PET-OMat-S (machine-learned potential) predicts that α-AlLiO2 (-1.5% uniaxial strain parallel to [0001]) (remark: without LO-TO splitting) has a highest Γ-point phonon frequency of 701 cm^-1. r2SCAN+rVV10 predicts that TiZrS4 (#10) (remark: without LO-TO splitting) has a highest Γ-point phonon frequency of 352 cm^-1. r²SCAN gives GaAlN2 (P4/mmm) (-3% uniaxial strain along [001]) (remark: without LO-TO splitting) a highest Γ-point phonon frequency of 744 cm^-1. MACE-MPA-0 (machine-learned potential) predicts that GaBAsSb (#160) (biaxial ε_∥ = +2.4%, (0001) plane) (remark: without LO-TO splitting) has a highest Γ-point phonon frequency of 393 cm^-1. GGA-PBEsol gives PbGeSSe (#160) (fixed PbSnSSe cell) (remark: without LO-TO splitting) a highest Γ-point phonon frequency of 189 cm^-1. GGA-PBEsol gives wurtzite ZnO (biaxial ε_∥ = +1.2%, (0001) plane) (remark: without LO-TO splitting) a highest Γ-point phonon frequency of 522 cm^-1. Experiment gives unstrained ZnO (P63mc) a highest zone-centre phonon of 551.7 cm⁻¹ (single crystal, 10 K, inelastic neutron scattering). GGA-PBEsol predicts that fluorite CdF2 (biaxial ε_∥ = +0.8%, (001) plane) (remark: without LO-TO splitting) has a highest Γ-point phonon frequency of 307 cm^-1. When unstrained CdF2 (Fm-3m) is measured, the highest zone-centre phonon is 315 cm⁻¹ (300 K, Raman scattering). PET-OMAD-S (machine-learned potential) gives half-Heusler MgNiBi (F-43m) (remark: without LO-TO splitting) a highest Γ-point phonon frequency of 230 cm^-1. GGA-PBEsol gives Sn3Se2Te (#164) (remark: without LO-TO splitting) a highest Γ-point phonon frequency of 152 cm^-1. r²SCAN gives Ti2DyLiO6 (#31) (remark: without LO-TO splitting) a highest Γ-point phonon frequency of 807 cm^-1. r²SCAN gives HfIr3 (Pm-3m) (+2.4% biaxial strain in the (001) plane, other dimensions held) (remark: without LO-TO splitting) a highest Γ-point phonon frequency of 153 cm^-1. GGA-PBEsol gives Sn2CuAu (#164) (remark: without LO-TO splitting) a highest Γ-point phonon frequency of 212 cm^-1. GGA-PBEsol predicts that VWTiC (#186) (remark: without LO-TO splitting) has a highest Γ-point phonon frequency of 696 cm^-1. SevenNet-0 (machine-learned potential) predicts that SnInAu (#129) (remark: without LO-TO splitting) has a highest Γ-point phonon frequency of 111 cm^-1. GGA-PBEsol gives Mo3NbN4 (#187) (remark: without LO-TO splitting) a highest Γ-point phonon frequency of 626 cm^-1. r²SCAN gives Li2GeS3 (#12) (remark: without LO-TO splitting) a highest Γ-point phonon frequency of 384 cm^-1. GGA-PBE gives HfSiC2 (#115) (remark: without LO-TO splitting) a highest Γ-point phonon frequency of 748 cm^-1. r²SCAN predicts that Al5CuMoW (#123) (remark: without LO-TO splitting) has a highest Γ-point phonon frequency of 400 cm^-1. r²SCAN predicts that LiBF4 (#82) (remark: without LO-TO splitting) has a highest Γ-point phonon frequency of 1049 cm^-1. r²SCAN gives Bi2O2(TeO3) (Aem2) (remark: without LO-TO splitting) a highest Γ-point phonon frequency of 765 cm^-1. Experiment gives Bi2O2(TeO3) (Aem2) a highest zone-centre phonon of 762 cm⁻¹ (nanostructure, 20 nm, Raman). GGA-PBEsol gives gamma-CuBr (#216) (at a pressure of 2 GPa) (remark: without LO-TO splitting) a highest Γ-point phonon frequency of 161 cm^-1. As measured, CuBr (F-43m) at ambient pressure has a highest zone-centre phonon of 135 cm⁻¹ (77 K, inelastic neutron scattering). GGA-PBEsol predicts that Ca2N (R-3m) (+0.75% biaxial strain in the (0001) plane) (remark: without LO-TO splitting) has a highest Γ-point phonon frequency of 399 cm^-1. GGA-PBE predicts that half-Heusler SnNiHf (#216) (remark: without LO-TO splitting) has a highest Γ-point phonon frequency of 221 cm^-1. r2SCAN+rVV10 gives AcOI (#129) (remark: without LO-TO splitting) a highest Γ-point phonon frequency of 435 cm^-1.